Simulation summary

| Crystal | Space group | System | measured | Functional | Remark | ΔHf [eV/atom] |
|---|---|---|---|---|---|---|
| Nd10OSe14 | I4_1/acd | - | - | revPBE | - | -1.92 |
| CeZnSbO | P4/nmm | - | - | r²SCAN | - | -1.88 |
| 3R-MoSe2 | R3m | - | MoSe2 (P63/mmc): formation enthalpy = -234.2 kJ/mol (powder, 298.15 K, fluorine-combustion calorimetry) | rSCAN | doubtful: it includes the strain energy of another functional's geometry | -0.75 |
| La5Ge2Sb | I4/mcm | - | - | r²SCAN | - | -0.95 |
| Tc2SeS3 | P-1 | - | - | r2SCAN+rVV10 | - | -0.71 |
| InSc2Zr | P4/mmm | - | - | r²SCAN | - | -0.31 |
| PaHTeI | R3m | - | - | r2SCAN+rVV10 | - | -0.96 |
| calcium metaniobate | Pbcn | - | formation enthalpy = -2664 kJ/mol (powder, 298.15 K) | GGA-PBEsol | - | -2.93 |
| Sc6Si | C2/m | - | - | r²SCAN | - | -0.25 |
| PbSiP2 | I-42d | - | - | HSE06+D3 | - | -0.03 |
| chalcopyrite silver thioaluminate | - | - | - | LDA | - | -0.84 |
| marcasite-type ruthenium dinitride | - | - | - | r²SCAN | - | 0.27 |
| Cr2MoFe | Fm-3m | - | - | r2SCAN-L | not the ground state | 0.23 |
| Ba3Sr4Ge13 | P2_1/m | - | - | r²SCAN | - | -0.56 |
| KBa2Bi2O7 | I4mm | - | - | r²SCAN | - | -1.90 |
| CaTlInBrCl3 | Cm | - | - | r²SCAN | - | -1.73 |
| lithium manganese(II) phosphate | Pnma | - | - | GGA-PBE | - | -2.09 |
| Ba2Ca2Au4As3P | Cm | - | - | HSE | - | -0.99 |
| Cs2Hg3I8 | Cm | - | - | GGA-PBEsol | - | -0.70 |
| Zn2SiGeP2Sb2 | P1 | 3 + 3 superlattice | - | GGA-PBEsol | - | -0.09 |
| K3BP2 | C2/c | - | - | WC | doubtful: it includes the strain energy of another functional's geometry | -0.38 |
| Ti4InN2S | P-6m2 | - | - | r²SCAN | - | -1.50 |
| Zr3Ni3Zn | Cmcm | - | - | r²SCAN | - | -0.40 |
| LaPdBi | F-43m | - | - | optB86b-vdW | - | -0.98 |
| Nb2WMn | P4/mmm | - | - | r²SCAN | - | 0.04 |
| ZrNiSi | P-62m | - | - | vdW-DF-C09 | doubtful: it includes the strain energy of another functional's geometry | -0.90 |
| ZnSb2 | C2/c | - | - | r²SCAN | - | -0.09 |
| ZnMnGe2O6 | C2/c | - | - | r2SCAN+U | - | -1.91 |
| PbCdSnS3 | P3m1 | - | - | r²SCAN | - | -0.59 |
| Cu2STe | I-42d | - | - | MACE-MPA-0 (machine-learned potential) | - | -0.13 |
| C4H3ClO4 | P2_1/c | - | - | r2SCAN+rVV10 | - | -0.71 |
| Na2MnN2 | Ibam | - | - | r²SCAN | - | -0.38 |